Computed values

At the DFT-PBEsol level, tetragonal Al4GaN5 (space group I4/m) shows an elastic stiffness coefficient c13 of 172.7 GPa, an elastic stiffness coefficient c33 of 429.8 GPa, an elastic stiffness coefficient c44 of 287.9 GPa, a Poisson's ratio (Voigt–Reuss–Hill average) of 0.183, a speed of sound (longitudinal, polycrystalline) of 10.51 km/s and a transverse acoustic velocity v_T in polycrystalline form of 6.548 km/s.

According to DFT-PBEsol, rhombohedral AlGa6N7 (space group R3m) has an elastic stiffness coefficient c13 of 86.86 GPa, an elastic stiffness coefficient c33 of 396.8 GPa, an elastic stiffness coefficient c44 of 92.65 GPa, a Poisson's ratio (Voigt–Reuss–Hill average) of 0.263, a calculated Vickers hardness (empirical relation) of 16.20 GPa and a speed of sound (longitudinal, polycrystalline) of 7.627 km/s.

At the DFT-HSE06 level, tetragonal AlIn2Sc (space group I-4m2) shows an elastic stiffness coefficient c13 of 38.16 GPa, an elastic stiffness coefficient c33 of 133.7 GPa, an elastic stiffness coefficient c44 of 45.49 GPa, a Poisson's ratio (Voigt–Reuss–Hill average) of 0.226, a speed of sound (longitudinal, polycrystalline) of 4.795 km/s and a transverse acoustic velocity v_T in polycrystalline form of 2.853 km/s.

According to DFT-PBEsol, tetragonal ZnAuTi2 (space group I4/mmm) has an elastic stiffness coefficient c13 of 123.4 GPa, an elastic stiffness coefficient c33 of 217.8 GPa, an elastic stiffness coefficient c44 of 97.08 GPa, a Drude ħω_p (rms average over x, y and z) of 5.712 eV, an ab-plane unscreened plasma frequency of 6.224 eV and an ω_p ∥ c of 4.516 eV.

According to DFT-HSE06, tetragonal GaIrTiSc (space group P4mm) has an elastic stiffness coefficient c13 of 112.2 GPa, an elastic stiffness coefficient c33 of 188.1 GPa, an elastic stiffness coefficient c44 of 69.91 GPa, a Poisson's ratio (Voigt–Reuss–Hill average) of 0.287, a speed of sound (longitudinal, polycrystalline) of 5.096 km/s and a transverse acoustic velocity v_T in polycrystalline form of 2.788 km/s.

According to DFT-r2SCAN, rhombohedral RhLaH6 (space group R-3m) has an elastic stiffness coefficient c13 of 38.84 GPa, an elastic stiffness coefficient c33 of 110.9 GPa, an elastic stiffness coefficient c44 of 39.22 GPa, a Poisson's ratio (Voigt–Reuss–Hill average) of 0.237, a speed of sound (longitudinal, polycrystalline) of 4.843 km/s and a transverse acoustic velocity v_T in polycrystalline form of 2.844 km/s.

At the DFT-r2SCAN level, tetragonal SiSn (space group I-4) shows an elastic stiffness coefficient c13 of 43.21 GPa, an elastic stiffness coefficient c33 of 107.1 GPa, an elastic stiffness coefficient c44 of 52.09 GPa, a Poisson's ratio (Voigt–Reuss–Hill average) of 0.229, a calculated Vickers hardness (empirical relation) of 6.418 GPa and a speed of sound (longitudinal, polycrystalline) of 5.159 km/s.

According to DFT-r2SCAN, tetragonal GaN (space group P4_2/mnm) has an elastic stiffness coefficient c13 of 121.5 GPa, an elastic stiffness coefficient c33 of 393.4 GPa, an elastic stiffness coefficient c44 of 90.77 GPa, a Poisson's ratio (Voigt–Reuss–Hill average) of 0.293, a calculated Vickers hardness (empirical relation) of 13.41 GPa and a speed of sound (longitudinal, polycrystalline) of 7.223 km/s. Experiment gives GaN (P63mc) a Poisson's ratio of 0.255 (isotropic average of measured elastic constants). Experiment gives GaN (wurtzite, P63mc) a Vickers hardness of 12 GPa (single crystal, 2 N load, average, as-grown, Vickers indentation) and a longitudinal speed of sound of 8 km/s.

At the DFT-PBEsol level, trigonal Zn5CdS3Se3 (space group P3m1) shows an elastic stiffness coefficient c13 of 42.43 GPa, an elastic stiffness coefficient c33 of 124.0 GPa, an elastic stiffness coefficient c44 of 23.96 GPa, a Poisson's ratio (Voigt–Reuss–Hill average) of 0.320, a speed of sound (longitudinal, polycrystalline) of 4.613 km/s and a transverse acoustic velocity v_T in polycrystalline form of 2.374 km/s.

At the DFT-r2SCAN level, Cd3ZnS2Te2 (space group R3m) shows an elastic stiffness coefficient c13 of 33.68 GPa, an elastic stiffness coefficient c33 of 88.62 GPa, an elastic stiffness coefficient c44 of 13.91 GPa, a Poisson's ratio (Voigt–Reuss–Hill average) of 0.345, a speed of sound (longitudinal, polycrystalline) of 3.756 km/s and a transverse acoustic velocity v_T in polycrystalline form of 1.827 km/s.

According to DFT-PBEsol, tetragonal SnHgCs2Te4 (space group I-42m) has an elastic stiffness coefficient c13 of 7.56 GPa, an elastic stiffness coefficient c33 of 41.37 GPa, an elastic stiffness coefficient c44 of 5.21 GPa, a Poisson's ratio (Voigt–Reuss–Hill average) of 0.304, a speed of sound (longitudinal, polycrystalline) of 2.084 km/s and a transverse acoustic velocity v_T in polycrystalline form of 1.106 km/s.

According to DFT-PBEsol, tetragonal TaTlNa2Se4 (space group I-42m) has an elastic stiffness coefficient c13 of 13.58 GPa, an elastic stiffness coefficient c33 of 50.60 GPa, an elastic stiffness coefficient c44 of 4.34 GPa, a Poisson's ratio (Voigt–Reuss–Hill average) of 0.390, a speed of sound (longitudinal, polycrystalline) of 2.318 km/s and a transverse acoustic velocity v_T in polycrystalline form of 0.986 km/s.

At the DFT-r2SCAN level, hexagonal Pt3Cr (space group P6_3/mmc) shows an elastic stiffness coefficient c13 of 150.8 GPa, an elastic stiffness coefficient c33 of 321.6 GPa, an elastic stiffness coefficient c44 of 35.83 GPa, a maximum local spin moment of 3.248 μ_B, a Poisson's ratio (Voigt–Reuss–Hill average) of 0.357 and a speed of sound (longitudinal, polycrystalline) of 4.242 km/s. In the lab, Pt3Cr (Pm-3m) shows an ordered moment of 2.22 μB (for Cr, 300 K, ordered alloy).

According to DFT-PBEsol, rhombohedral SbRhF6 (space group R-3) has an elastic stiffness coefficient c13 of 18.02 GPa, an elastic stiffness coefficient c33 of 54.56 GPa, an elastic stiffness coefficient c44 of 35.04 GPa, a Poisson's ratio (Voigt–Reuss–Hill average) of 0.090, a speed of sound (longitudinal, polycrystalline) of 2.884 km/s and a transverse acoustic velocity v_T in polycrystalline form of 1.936 km/s.

At the rVV10 level, trigonal Sn2HfSSe5 (space group P3m1) shows an elastic stiffness coefficient c13 of 15.68 GPa, an elastic stiffness coefficient c33 of 36.14 GPa, an elastic stiffness coefficient c44 of 9.15 GPa and a Poisson's ratio (Voigt–Reuss–Hill average) of 0.268.

At the DFT-PBEsol level, tetragonal AgNi3Mn2 (space group P4/mmm) shows an elastic stiffness coefficient c13 of 143.8 GPa, an elastic stiffness coefficient c33 of 207.0 GPa, an elastic stiffness coefficient c44 of 105.6 GPa, a maximum local spin moment of 3.233 μ_B and a Poisson's ratio (Voigt–Reuss–Hill average) of 0.346.

At the DFT-r2SCAN level, rhombohedral NbAg3SeTe3 (space group R3m) shows an elastic stiffness coefficient c13 of 15.63 GPa, an elastic stiffness coefficient c33 of 35.45 GPa, an elastic stiffness coefficient c44 of 13.57 GPa, a Poisson's ratio (Voigt–Reuss–Hill average) of 0.280, a speed of sound (longitudinal, polycrystalline) of 2.548 km/s and a transverse acoustic velocity v_T in polycrystalline form of 1.408 km/s.

At the DFT-PBEsol level, tetragonal SnZr2Ag (space group I4/mmm) shows an elastic stiffness coefficient c13 of 104.7 GPa, an elastic stiffness coefficient c33 of 161.1 GPa, an elastic stiffness coefficient c44 of 84.07 GPa, a Drude ħω_p (rms average over x, y and z) of 4.101 eV, an ab-plane unscreened plasma frequency of 4.657 eV and an ω_p ∥ c of 2.659 eV.

According to DFT-PBEsol, tetragonal ZnBa2Te2F2 (space group P-4m2) has an elastic stiffness coefficient c13 of 35.48 GPa, an elastic stiffness coefficient c33 of 49.09 GPa, an elastic stiffness coefficient c44 of 30.51 GPa, a Poisson's ratio (Voigt–Reuss–Hill average) of 0.276, a speed of sound (longitudinal, polycrystalline) of 3.631 km/s and a transverse acoustic velocity v_T in polycrystalline form of 2.018 km/s.

According to DFT (LDA), ReCoIn (space group I4mm) has an elastic stiffness coefficient c13 of 162.8 GPa, an elastic stiffness coefficient c33 of 276.2 GPa, an elastic stiffness coefficient c44 of 67.08 GPa, a maximum local spin moment of 0.000 μ_B, a Poisson's ratio (Voigt–Reuss–Hill average) of 0.346 and a speed of sound (longitudinal, polycrystalline) of 4.679 km/s.